Computed values

Compound & Symmetry & System & Method & Remark & Result & measured \\
\hline
RhNaO$_2$ & R$\bar{3}$m & - & MACE-MPA-0 (machine-learned potential) & without LO-TO splitting & maximum zone-center phonon frequency (no LO-TO splitting) 560 1/cm & - \\
TaNb3N4 & P-6m2 & (11-20) surface, 4.4 Å film & r2SCAN & - & work function 4.11 eV & - \\
Ru2RhPt & I4/mmm & - & PBEsol & - & lowest zone-center optical phonon frequency (negative if imaginary) 164.8 1/cm; phonon contribution to the basal-plane electrical resistivity at 300 K 8.003 μΩ·cm; phonon-limited electrical resistivity ρ$_c$ at 300 K 7.438 μΩ·cm; e-ph coupling constant 0.501; mean free path of electrons at 300 K 5.562 nm & - \\
HgZnSe2 & P3m1 & - & PET-OMAD-S (machine-learned potential) & - & E$_{form}$ -0.41 eV/atom & - \\
rock-salt ZnO & Fm-3m & at 6 GPa & LDA & - & calculated bandgap energy 0.95 eV & ZnO (wurtzite, P63mc) at ambient pressure: band gap 3.37 eV \\
AlMoWTi & F$\bar{4}$3m & - & AM05 & - & lowest zone-center optical phonon frequency (negative if imaginary) 133.6 1/cm & - \\
EuSnP & P4/nmm & - & r2SCAN & - & density 6.30 g cm⁻³; energy relative to the most stable decomposition products -59 meV atom⁻¹; cohesive energy (E$_{coh}$) 3.89 eV/atom; N(E$_F$) 0.59 per eV per atom & - \\
B2O2S & I41 & - & PBE & - & density 0.79 g cm⁻³; energy relative to the most stable decomposition products 62 meV atom⁻¹; cohesive energy (E$_{coh}$) 6.03 eV/atom & - \\
NbInPb$_2$O$_6$ & Amm2 & - & a calculation of effective masses (r²SCAN on HSE06's structure, without spin-orbit coupling) & - & ⟨m$_h$*⟩ (r²SCAN) 0.81 m₀; electron density-of-states effective mass 1.05 m₀; electron effective mass in the lightest direction 0.64 m₀; m*$_e$ along the heaviest axis 1.65 m₀; CB to CB+1 separation ΔE at the CBM k-point 0.51 eV; density of states effective mass of holes m$_{dh}$ 0.88 m₀ & - \\
Bi2Ti2O7 & Fd-3m & - & r2SCAN & - & mean atomic volume 12.5 Å³ per atom & - \\
PtRu$_2$Ta$_3$ & Pmma & - & r²SCAN, from the optical spectrum & - & plasma frequency of the Drude term 4.41 eV & - \\
Sn$_2$NaAs$_2$ & R$\bar{3}$m & - & r²SCAN+rVV10 & - & spin polarization P of the electric current (P < 0 for minority spin) 0.0 %; √⟨v_F²⟩ 4.84 10⁵ m/s; lowest plasma frequency ω$_p$ along any direction 1.97 eV; resistivity scaling figure of merit ρ$_0$ × λ 33.9 10⁻¹⁶ Ω m²; best-axis ρλ product 28.4 10⁻¹⁶ Ω m²; resistivity scaling figure of merit ρ$_0$ × λ (worst axis) 55.2 10⁻¹⁶ Ω m² & - \\
TiHfSbP (11$\bar{2}$0) & P6$_3$mc & thickness t = 7.5 Å & PBE & - & specific surface energy 1.49 J m-2 & - \\
AlSiS$_3$ & C2/m & - & r²SCAN+rVV10 & - & magnetic moment 0.00 μB/atom & - \\
BiTlNa$_2$ & Fm$\bar{3}$m & - & HSE06 & - & calculated direct gap E$_g$^dir 0.46 eV & - \\
AlTlSCl$_2$ & Pnma & - & r2SCAN & - & density 4.06 g cm⁻³; energy relative to the most stable decomposition products 48 meV atom⁻¹; cohesive energy (E$_{coh}$) 3.62 eV/atom & - \\
AgNaRb$_2$Se$_2$ & P$\bar{6}$m2 & - & r²SCAN+rVV10 & - & mean atomic volume 29.8 Å³ per atom & - \\
Bi$_2$AgK$_5$ & R$\bar{3}$m & - & r²SCAN+rVV10 & - & density 3.93 g cm⁻³; energy relative to the most stable decomposition products 1 meV atom⁻¹; cohesive energy (E$_{coh}$) 2.06 eV/atom & - \\
FeBaNaH$_7$ & C222$_1$ & - & r2SCAN & - & calculated direct gap E$_g$^dir 2.16 eV & - \\
K-Zn-Bi compound K$_4$ZnBi$_2$ & #166 & - & r²SCAN+rVV10 & - & mean atomic volume 43.7 Å³ per atom & K4ZnBi2 (C2221): volume 40.82 Å³/atom (293 K, diffraction) \\
SnZnK & P4/nmm & - & r2SCAN & - & magnetic moment 0.00 μB/atom & - \\
hcp Mg & - & +1.5% (0001) biaxial strain & r2SCAN & - & resistivity–mean free path product in the basal plane 10.80 10⁻¹⁶ Ω m²; (ρλ)_c 10.28 10⁻¹⁶ Ω m²; mean in-plane normal stress in the tension-positive convention 1.240 GPa & - \\
hexagonal NiSe & P63/mmc & - & r2SCAN & - & E$_{form}$ -0.35 eV/atom & NiSe (phase not stated): formation enthalpy -14.1 kcal/mol (298 K) \\
WMoC & R3m & - & PET-OMat-S (machine-learned potential) & - & lowest zone-center optical phonon frequency (negative if imaginary) 122.0 1/cm & - \\